Calculated properties

r²SCAN+rVV10 run on non-crystalline Hf26.4La4.9Al3.5O65.3 (remark: a learned potential made the glass) finished: lattice vibrational entropy at 300 K = 2.47 k_B per atom, ZPVE = 67.1 meV atom⁻¹
r²SCAN run on L12 Tl3Tm finished: S_vib at 50 K = 58.8 J/(mol K), S_vib at 100 K = 117.6 J/(mol K), S_vib at 200 K = 184.0 J/(mol K), S_vib at 298 K = 223.2 J/(mol K), S_vib at 600 K = 292.8 J/(mol K), S_vib at 1000 K = 343.6 J/(mol K)
r²SCAN run on Al7Ba2Mg12 (space group P-3, no. 147) finished: E_hull = 99 meV atom⁻¹, cohesive energy per atom = 2.39 eV per atom, total density of states (TDOS) at E_F = 0.46 per eV per atom, Sommerfeld parameter γ from the bare DOS at E_F = 22.9 mJ/(mol K²), density = 2.41 g/cc
r²SCAN run on In6SnZn (space group C2/m, no. 12) finished: cohesive energy per atom = 2.31 eV per atom, total density of states (TDOS) at E_F = 0.43 per eV per atom, Sommerfeld parameter γ from the bare DOS at E_F = 8.16 mJ/(mol K²), density = 7.11 g/cc, DFT+SOC formation energy = 0.078 eV per atom
r²SCAN run on As2Ni7Sb (space group I4/mmm, no. 139) finished: E_hull = 20 meV atom⁻¹, cohesive energy per atom = 4.27 eV per atom, total density of states (TDOS) at E_F = 0.66 per eV per atom, Sommerfeld parameter γ from the bare DOS at E_F = 15.6 mJ/(mol K²), density = 8.75 g/cc, DFT+SOC formation energy = -0.182 eV per atom
r²SCAN run on Mo3PdN (space group Cmmm) finished: E_hull = 90 meV atom⁻¹, cohesive energy per atom = 5.32 eV per atom, total density of states (TDOS) at E_F = 0.59 per eV per atom, Sommerfeld parameter γ from the bare DOS at E_F = 6.90 mJ/(mol K²), density = 10.1 g/cc
r²SCAN run on BCFe2Y (space group Cmcm, no. 63) finished: E_hull = 101 meV atom⁻¹, cohesive energy per atom = 5.72 eV per atom, total density of states (TDOS) at E_F = 0.29 per eV per atom, Sommerfeld parameter γ from the bare DOS at E_F = 3.45 mJ/(mol K²), density = 6.22 g/cc
r²SCAN run on Y3Co2Ge3 (space group Cmcm) finished: S_vib at 50 K = 21.6 J/(mol K), S_vib at 100 K = 87.2 J/(mol K), S_vib at 200 K = 196.8 J/(mol K), S_vib at 298 K = 270.4 J/(mol K), S_vib at 600 K = 405.6 J/(mol K), S_vib at 1000 K = 507.2 J/(mol K)
r²SCAN run on Ca4HfNb3N8 (space group R-3m) finished: E_hull = 19 meV atom⁻¹, cohesive energy per atom = 6.00 eV per atom, total density of states (TDOS) at E_F = 0.30 per eV per atom, Sommerfeld parameter γ from the bare DOS at E_F = 11.4 mJ/(mol K²), density = 6.16 g/cc, DFT+SOC formation energy = -1.481 eV per atom
r²SCAN run on BaCO3 (space group R3m) finished: constant-volume heat capacity at 50 K = 24.0 J/(mol K), constant-volume heat capacity at 100 K = 51.5 J/(mol K), constant-volume heat capacity at 200 K = 71.5 J/(mol K), constant-volume heat capacity at 298 K = 83.0 J/(mol K), constant-volume heat capacity at 600 K = 104.5 J/(mol K), constant-volume heat capacity at 1000 K = 115.5 J/(mol K) [experiment: BaCO3 (Pnma): heat capacity = 86 J/(mol K) (298.15 K, evaluated compilation)]
r²SCAN run on NbRu2Ta3 (space group Cmmm, no. 65) finished: E_hull = 0.0 meV atom⁻¹, cohesive energy per atom = 7.51 eV per atom, total density of states (TDOS) at E_F = 0.36 per eV per atom, Sommerfeld parameter γ from the bare DOS at E_F = 5.10 mJ/(mol K²), density = 14.22 g/cc, DFT+SOC formation energy = -0.374 eV per atom
r²SCAN run on CaFeSn3 (space group I4mm, no. 107) finished: E_hull = 213 meV atom⁻¹, cohesive energy per atom = 3.42 eV per atom, total density of states (TDOS) at E_F = 0.51 per eV per atom, Sommerfeld parameter γ from the bare DOS at E_F = 6.00 mJ/(mol K²), density = 6.05 g/cc, DFT+SOC formation energy = -0.117 eV per atom